DFT results

- cubic Cu₂NNi₆ (Fm3̄m, #225): r²SCAN reflectance (450 nm) 54 %, reflectance (550 nm) 50 %, reflectance (633 nm) 55 %, reflectance (650 nm) 56 %
- monoclinic Te₄YZr (P2/m, #10): r²SCAN+rVV10 elastic constant (C46) -3.5 GPa
- orthorhombic Ge₄Mn₃Y₂ (Cmce, #64): r²SCAN field gradient Vzz (Y) -0.82 ×10²¹ V/m², field gradient's asymmetry (Y) 0.69
- LiCaY3GeS4 (Cm), (40-1) surface: r²SCAN surface energy 0.63 J/m2
- Ag4Sn3Se8 (R-3m): r²SCAN+rVV10 highest phonon frequency 237 cm-1, mean phonon frequency 117 cm-1, Debye temperature of the mean phonon frequency 225 K, widest phonon gap 0 cm-1, zero point energy 21.8 meV/atom, isochoric specific heat at 298 K 0.255 J/(g K)
- orthorhombic MgPtZr (Pnma, #62): r²SCAN electrons per atom (filled shells, Zr 4d) 3.3, band centre from the Fermi level (filled shells, Zr 4d) -2.46 eV, electrons per atom (filled shells, Pt 5d) 9.0, band centre from the Fermi level (filled shells, Pt 5d) -3.93 eV
- hexagonal CoGaNb (P6̄2m, #189): r²SCAN nearest neighbours (Co–Ga) 2.45 Å, nearest neighbours (Nb–Co) 2.64 Å
- trigonal AlNi₃O₆ (P3̄m1, #164): r²SCAN formation energy -1.58 eV/atom
- AgIr4S8 (C2/m): r²SCAN absorption of a small sphere in water (400 to 700 nm) 6.6 μm²/μm³, absorption of a small sphere in water (700 to 1350 nm) 3.1 μm²/μm³
- monoclinic ordered GeSe₀.₅S₀.₅ (P2₁/m, #11), N substitutional on S (N_{S}): r²SCAN+rVV10 with HSE06 band edges (remark: further charges may be stable) transition level above valence band (0/-1) 0.24 eV, transition level below conduction band (0/-1) 1.30 eV
- BaCaS2 (R-3m), +1.6% biaxial strain in the (0001) plane: DD-r²SCANH calculated smallest direct gap 4.308 eV
- rhombohedral B₂Br₈CsLi (R3̄, #148): HSE06 calculated band gap 6.01 eV
- β-Ga₁.₇₅In₀.₂₅O₃/β-AlGaO₃ heterostructure, coherently strained to (010)-oriented β-Ga₂O₃: a dielectric-dependent hybrid+SOC electron barrier from the first layer into the second 1.29 eV, calculated first layer's gap 4.85 eV, calculated second layer's gap 6.12 eV
- orthorhombic CdCr₂S₃Se (Imm2, #44): r²SCAN shear modulus 33 GPa, Young's modulus 87 GPa
- Rh(001) on GeO2(0001) (quartz structure): r²SCAN+rVV10 with HSE06 band edges electron barrier 0.53 eV
- TaNb3Se8 (R3m): rVV10 calculated band gap 0.00 eV
- rhombohedral Co₄Hf₃Mg (R3̄m, #166): r²SCAN absorption of a small sphere in water (400 to 700 nm) 11 μm²/μm³, absorption of a small sphere in water (700 to 1350 nm) 6.9 μm²/μm³
- AsTe (Fm-3m), (311) surface: r²SCAN surface energy 0.27 J/m2
- hexagonal CaCdSn (P6₃mc, #186), in the unit cell of SrCdSn: HSE06 lowest optical phonon at the zone centre (negative if imaginary) 63.45 cm⁻¹
- tetragonal CoNi₆Pd (P4/mmm, #123): PBEsol spin polarisation near the Fermi level -74.96 %, largest spin moment on one atom 1.786 μB, magnetocrystalline anisotropy (positive for an easy axis) 0.019 meV/atom, magnetocrystalline anisotropy per volume (positive for an easy axis) 0.283 MJ/m³, orbital moment of the most magnetic element 0.087 μB
- tetragonal AuBaNiP (P4/nmm, #129): r²SCAN reflectance (450 nm) 40 %, reflectance (550 nm) 44 %, reflectance (633 nm) 46 %, reflectance (650 nm) 47 %
- trigonal InScSe₃ (P3̄m1, #164): r²SCAN+rVV10 calculated band gap 0.80 eV
- zinc-blende ZnS (F4̄3m, #216), Cl substitutional on S paired with a Cl substitutional on S (Cl_{S}–Cl_{S}): HSE06 (remark: the host may rearrange around Cl_S–Cl_S(0)) binding energy (positive if they attract) (Fermi level at the conduction band's bottom) 0.96 eV, binding energy (positive if they attract) (between neutral defects) 0.96 eV
- Hf3CoN (Cmcm): r²SCAN elastic constant (C44) 82.7 GPa, elastic constant (C55) 126 GPa, elastic constant (C66) 120 GPa
- PuNiGa (P-62m): r²SCAN magnetic moment 0.00 μB/atom
- hexagonal Ba₃Ga₄Si₄Sr (P6̄m2, #187), -2.25% strain along [0001], no Poisson relaxation: r²SCAN lowest optical phonon at the zone centre (negative if imaginary) -26.35 cm⁻¹
- cubic scandium(III) fluoride (Pm3̄m, #221): optB88-vdW volume 16.5 Å³/atom [expt.: volume 16.15 Å³/atom (300 K, diffraction)]
- monoclinic Bi₃O₂SbTe₄ (Cm, #8), in the unit cell of Bi₃SbO₂Se₄: r²SCAN calculated band gap 0.67 eV
- monoclinic Ba₂CdH₆O₁₆P₄ (P2₁/c, #14), (100) surface, top layer HO (out of HO₂), then H, half a plane of O, half a plane of O, P, O (out of HO₂) and H: r²SCAN filled surface states above valence top 0.87 eV, empty surface states below conduction bottom 0.29 eV, tensile surface stress averaged over directions 0.7 N/m
- triclinic copper(II) tantalate (P1̄, #2), (100) surface, film 7.3 angstroms in thickness: PBEsol+DMFT (remark: not the ground state) largest lasting moment of a d shell in the paramagnet 0.853 μB, largest instantaneous moment of a d shell 0.942 μB
- triclinic C₁₂H₂₂N₁₀O₈ (P1̄, #2): r²SCAN+rVV10 shear modulus 7.6 GPa, Young's modulus 20.6 GPa, Poisson ratio 0.35, density 1.65 g/cm³, hydrostatic bulk modulus 20.9 GPa, universal anisotropy index 5.0
- itsiite (B₂Ba₂CaO₁₄Si₄): r²SCAN field gradient Vzz (Ba) -9.19 ×10²¹ V/m², field gradient's asymmetry (Ba) 0.49, quadrupole coupling size (Ba) 52.5 MHz, highest NQR line (Ba) 27.3 MHz, field gradient Vzz (Ca) -3.40 ×10²¹ V/m², field gradient's asymmetry (Ca) 0.10